{"compound": "beryllium difluoride", "space_group": "I-42d, no. 122", "method": "DFT-HSE06", "theoretical minimum direct band gap [eV]": 10.75}
{"compound": "BaSb2O6", "space_group": "Cmcm", "method": "DFT-HSE06", "theoretical minimum direct band gap [eV]": 3.40, "theoretical Eg (with SOC) [eV]": 3.40}
{"compound": "PuNp2Rb3Se6", "space_group": "C2/m, no. 12", "method": "DFT-HSE06", "theoretical minimum direct band gap [eV]": 1.79}
{"compound": "kyanite-type Al2GeO5", "space_group": "P-1", "method": "DFT-HSE06", "theoretical minimum direct band gap [eV]": 6.12, "theoretical Eg (with SOC) [eV]": 6.04}
{"compound": "lutetium oxyselenide", "space_group": "P63/mmc, no. 194", "method": "DFT-HSE06", "theoretical minimum direct band gap [eV]": 3.01, "theoretical Eg (with SOC) [eV]": 2.83}
{"compound": "ZnCdMg2Se4", "space_group": "I-42m, no. 121", "method": "DFT-HSE06", "theoretical minimum direct band gap [eV]": 2.68}
{"compound": "FeCuTlF6", "space_group": "C2, no. 5", "method": "r2SCAN+U", "theoretical minimum direct band gap [eV]": 2.66, "theoretical Eg (with SOC) [eV]": 2.63}
{"compound": "CdSb2O6", "space_group": "P-31m, no. 162", "method": "GW (G0W0@r2SCAN)", "theoretical minimum direct band gap [eV]": 4.35, "quasiparticle weight at the valence band maximum": 0.77, "renormalisation factor Z at the conduction-band minimum": 0.84, "theoretical Eg (with SOC) [eV]": 4.06, "theoretical direct gap Eg,dir with spin-orbit coupling included [eV]": 4.36, "measured": "optical gap 3.48 eV (at an unstated temperature, from a diffuse-reflectance Tauc plot, on a powder)"}
{"compound": "C13H16Br2Zr", "space_group": "P-1, no. 2", "method": "DFT-HSE06", "theoretical minimum direct band gap [eV]": 2.95, "theoretical Eg (with SOC) [eV]": 2.87}
{"compound": "NaCsGeF6", "space_group": "Pbcm, no. 57", "method": "DFT-HSE06", "theoretical minimum direct band gap [eV]": 8.51, "theoretical Eg (with SOC) [eV]": 8.48}
{"compound": "Al2RbSbTe2", "space_group": "P-4m2, no. 115", "method": "HSE06+D3", "theoretical minimum direct band gap [eV]": 1.83, "theoretical Eg (with SOC) [eV]": 1.61, "density [g/cm³]": 4.58, "energy relative to the most stable decomposition products [meV per atom]": 46}
{"compound": "V2PdS4", "space_group": "P-1, no. 2", "method": "DFT-HSE06", "theoretical minimum direct band gap [eV]": 0.90}
{"compound": "orthorhombic caesium lead bromide", "method": "RPBE", "theoretical minimum direct band gap [eV]": 2.32}
{"compound": "Au2CdBr8", "space_group": "C2/c, no. 15", "method": "r2SCAN+rVV10", "theoretical minimum direct band gap [eV]": 1.27, "theoretical Eg (with SOC) [eV]": 1.18}
{"compound": "Al2TeS2", "space_group": "I41md, no. 109", "method": "r2SCAN+rVV10", "theoretical minimum direct band gap [eV]": 3.21, "theoretical Eg (with SOC) [eV]": 3.02}
{"compound": "ScNbO4", "space_group": "Pnc2", "method": "DFT-HSE06", "theoretical minimum direct band gap [eV]": 4.92, "theoretical Eg (with SOC) [eV]": 4.91, "measured": "ScNbO4 (monoclinic wolframite-type, P2/c): band gap 4.8 eV (powder, UV-vis diffuse reflectance)"}
{"compound": "Au2RbCs3H6", "space_group": "P-3m1, no. 164", "method": "DFT-HSE06", "theoretical minimum direct band gap [eV]": 3.26, "theoretical Eg (with SOC) [eV]": 2.81, "theoretical direct gap Eg,dir with spin-orbit coupling included [eV]": 3.23}
{"compound": "Ag2MgGeSe4", "space_group": "I-4", "method": "r2SCAN+rVV10", "theoretical minimum direct band gap [eV]": 0.99}
{"compound": "Zr3N2F6", "space_group": "P-62m", "method": "DFT-HSE06", "theoretical minimum direct band gap [eV]": 4.58, "theoretical Eg (with SOC) [eV]": 4.36, "density [g/cm³]": 4.41, "energy relative to the most stable decomposition products [meV per atom]": 113}
{"compound": "K7O2IBr2", "space_group": "I4/mmm", "method": "DFT-HSE06", "theoretical minimum direct band gap [eV]": 2.19, "theoretical Eg (with SOC) [eV]": 2.17, "theoretical direct gap Eg,dir with spin-orbit coupling included [eV]": 2.17}
{"compound": "ZnKRb2F6", "space_group": "I4/m, no. 87", "method": "DFT-HSE06", "theoretical minimum direct band gap [eV]": 0.96}
{"compound": "TlSnBrF2", "space_group": "P21/m", "method": "DFT-HSE06", "theoretical minimum direct band gap [eV]": 3.59, "theoretical Eg (with SOC) [eV]": 3.28, "theoretical direct gap Eg,dir with spin-orbit coupling included [eV]": 3.43}
{"compound": "sodium rhenate(VII)", "space_group": "I41/a, no. 88", "method": "DFT-HSE06", "theoretical minimum direct band gap [eV]": 5.41, "density [g/cm³]": 5.22, "energy relative to the most stable decomposition products [meV per atom]": 13, "measured": "density 5.39 g/cm³ (298 K)"}
{"compound": "GaLiNa2Sb2", "space_group": "Ibam, no. 72", "method": "DFT-HSE06", "theoretical minimum direct band gap [eV]": 0.54, "theoretical Eg (with SOC) [eV]": 0.00}
{"compound": "aluminum orthovanadate", "space_group": "P-1, no. 2", "method": "DFT-HSE06", "theoretical minimum direct band gap [eV]": 4.75, "theoretical Eg (with SOC) [eV]": 4.72}
{"compound": "orthorhombic indium(II) sulfide", "method": "HSE06+D3", "theoretical minimum direct band gap [eV]": 2.37, "theoretical Eg (with SOC) [eV]": 1.76, "density [g/cm³]": 5.38, "energy relative to the most stable decomposition products [meV per atom]": -37, "measured": "smallest direct gap 2.44 eV (single crystal, 300 K, optical measurements), band gap 2.07 eV (β, orthorhombic, indirect), density 5.18 g/cm³"}
{"compound": "HgCsF4", "space_group": "C2/c, no. 15", "method": "DFT-HSE06", "theoretical minimum direct band gap [eV]": 3.02}
{"compound": "WZrLi2N4", "space_group": "Pmn21, no. 31", "method": "DFT-HSE06", "theoretical minimum direct band gap [eV]": 3.48, "theoretical Eg (with SOC) [eV]": 3.13, "theoretical direct gap Eg,dir with spin-orbit coupling included [eV]": 3.44}
{"compound": "LaNbNi2Sn2", "space_group": "Pmn21", "method": "DFT-r2SCAN", "theoretical minimum direct band gap [eV]": 0.46, "theoretical Eg (with SOC) [eV]": 0.28}
{"compound": "BaKAs", "space_group": "P63/mmc, no. 194", "method": "DFT-HSE06", "theoretical minimum direct band gap [eV]": 1.21, "theoretical Eg (with SOC) [eV]": 1.11}
{"compound": "chromic fluoride", "space_group": "R-3c, no. 167", "method": "BEEF-vdW", "theoretical minimum direct band gap [eV]": 1.94}
{"compound": "SrCaBN2F", "space_group": "R3m", "method": "DFT-HSE06", "theoretical minimum direct band gap [eV]": 4.00}